Ba2AuIn3Al4 [P-4m2] by DFT-r2SCAN -> density 6.01 g/cm³
Al2AsSb [R3m], [11-20] axis strained uniaxially by +1% by DFT-PBEsol -> lowest optical phonon at the zone centre (negative if imaginary) 55.79 cm⁻¹, mean lattice thermal conductivity at 300 K 32.63 W/(m K), lattice thermal conductivity across the c axis at 300 K 35.30 W/(m K), lattice thermal conductivity along the c axis at 300 K 27.29 W/(m K), mean lattice thermal conductivity at 300 K with a single isotope of each element 33.11 W/(m K)
La2IrSi3 [Fmmm] by DFT-r2SCAN -> states at the Fermi level per eV per atom of its element (La 5d) 0.41, states at the Fermi level per eV per atom of its element (La 4f) 0.040, states at the Fermi level per eV per atom of its element (Ir 5d) 0.22, states at the Fermi level per eV per atom of its element (Si 3p) 0.17
GaC3NH12 [R3m] by r2SCAN+rVV10 -> energy of formation -0.12 eV per atom
BaPr2CuO5 [P4/mbm], T = 600 K by DFT-r2SCAN -> lattice thermal conductivity 2.0 W/(m K), isotopically pure lattice thermal conductivity 2.0 W/(m K), lattice thermal conductivity in 100 nm grains 1.8 W/(m K), lattice thermal diffusivity 0.74 mm²/s, isochoric heat capacity 2.66 MJ/(m³ K), heat capacity weighted anharmonic linewidth percent of frequency 6.2
Heusler Pd2HfAl, neutral Pd-site vacancy (VPd), Pd-rich chemical potentials by DFT-r2SCAN -> defect formation energy 1.71 eV
LaPd2P2 [P4/nmm] by DFT-r2SCAN -> permittivity at 633 nm (ε1) 3.2, permittivity at 633 nm (ε2) 11
La4CuZnRh2O12 [P-1] by r2SCAN+U -> net moment 0.15 μB per atom
zinc-blende ZnO by DFT-HSE06 -> volume 12.0 Å³ per atom [experimental value: ZnO (P63mc): volume 11.90 Å³/atom (293 K, diffraction)]
La2BiSb [P4/mmm] by DFT-HSE06 -> volume 35.6 Å³ per atom
BaAgAs [P63/mmc], barium 3d core state, reference: barium, in space group 229 by DFT-r2SCAN -> binding energy from the valence band top 780.27 eV, binding energy shift -0.23 eV, initial state part of the shift -1.06 eV, screening part of the shift 0.83 eV
K3Bi3US8 [R-3m] by r2SCAN+rVV10 shifted to the HSE06 gap -> refractive index at long wavelengths 2.42, electronic permittivity 5.85, refractive index at 589 nm 2.56, birefringence at long wavelengths 0.239, birefringence at 589 nm 0.297, onset of direct absorption at 1 per μm 2.95 eV
NbSe2Br2 [C2/m] by HSE06 + spin-orbit coupling -> undoped carriers of each sign (900 K) 1.4e+16 per cm³
AgZr4S8 [R-3m] by DFT-r2SCAN -> mean Bader basin volume (Ag) 19.0 Å³, mean Bader basin volume (Zr) 12.5 Å³, mean Bader basin volume (S) 28.9 Å³
SrLa4As5 [Immm] by r2SCAN+rVV10 -> unscreened plasma energy of free electrons 2.26 eV, least unscreened plasma energy over polarisations 1.82 eV, lowest plasmon 10.42 eV, sunlight absorbed by an opaque piece 68 %, daylight through a 10 nm film 54 %, width of hyperbolic range 0.00 eV
Sr2YMn2FeO9 [P21/c] by r2SCAN+U (remark: the magnetic order is undecided) -> largest atomic moment 3.89 μB, magnetisation 0.00 T, lead of parallel spins over the best other order 0.0 meV per magnetic atom
Sr3PdAs2 [Pnma], N in an interstitial position (N_i) by a hydrogen-like model (on r2SCAN+rVV10's band mass) (remark: a hydrogen-like estimate) -> defect's acceptor level, above the valence-band top 0.02 eV, defect's deepest level, from the nearer band edge 0.02 eV
skutterudite Co2Ge3Te3 [R-3], H in an interstitial position (H_i), defect formation energy minimized over growth conditions by r2SCAN with HSE06 band edges -> formation energy with Fermi level in mid gap 1.26 eV
MgTaCo2 [P4/mmm] by DFT-r2SCAN -> states at Fermi level with spin-orbit coupling 0.41 per eV per atom, cohesive energy with spin-orbit coupling 4.72 eV/atom
(110)-oriented MnTh2N3 surface [Immm] by DFT-PBEsol -> work function 2.86 eV
La3AgSnS7 [P63] by r2SCAN+rVV10 -> energy of formation -1.78 eV per atom
CaTiPd6 [P4/mmm] by DFT-r2SCAN -> elastic constant (C11) 177 GPa, elastic constant (C12) 128 GPa, elastic constant (C13) 113 GPa, elastic constant (C33) 182 GPa, elastic constant (C44) 68.8 GPa, elastic constant (C66) 80.4 GPa
(110)-oriented BaScZn2 surface [P4/mmm], 10.0 Å thick layer by optB88-vdW -> density of states within about 0.2 eV of the Fermi level 0.861 states/eV per atom
Ba2Pd3Al9 [C2/c] by DFT-r2SCAN -> plasma frequency 2.77 eV, rms Fermi velocity 4.90 ×10⁵ m/s, resistivity times mean free path 33.5 ×10⁻¹⁶ Ω m², lowest plasma frequency 1.83 eV, highest plasma frequency 3.16 eV, resistivity times mean free path along best axis 26.7 ×10⁻¹⁶ Ω m²
Y2HfIr3 [P4/mmm] by PET-MAD-S 1.6 (machine-learned potential) -> shear modulus (Hill average) 44.90 GPa, Young's modulus (Hill average) 122.3 GPa, elastic constant C11 183.5 GPa, elastic constant C12 129.4 GPa, elastic constant C13 120.5 GPa, elastic constant C33 220.7 GPa
SrNi2(AsO4)2 [R-3] by r2SCAN+U -> computed least direct gap 3.71 eV
L12 Fe3Ge, Be at the Ge position (BeGe), 1 out of 8 by N12 -> density of states within about 0.4 eV of the Fermi level 0.857 states/eV per atom, spin polarisation near the Fermi level -48.10 %, net spin moment of the cell 51.13 μB, largest spin moment on one atom 2.173 μB
Ti12InSn3 [Pmmm] by DFT-r2SCAN -> volume 18.3 Å³ per atom
Zn2SnGeP4 [I-4] by DFT-r2SCAN -> largest longitudinal e 0.04 C/m², largest longitudinal d 0.4 pC/N, largest shear d 1.0 pC/N, size of hydrostatic d 0.0 pC/N, largest longitudinal g 3.4 mV m/N, largest thickness coupling k2 0.0 %
wurtzite InN [P63mc] by the study of doping limits (r2SCAN, against HSE06's band edges) -> p-type doping limit above the valence-band top 0.09 eV, n-type doping limit below the conduction-band bottom -2.89 eV
m-ZrO2, C–F complex (CO–FO) by PBE0 (remark: the host may rearrange around C_O(+4)) -> binding energy (positive if they attract) (C_O(+4) + F_O(+1) → C_O–F_O(+5)) -0.13 eV
(10-1)-oriented Zr5TaN6 surface [C2/m], top layer Zr5TaN6, then Zr5TaN6 by DFT-r2SCAN -> work function 2.31 eV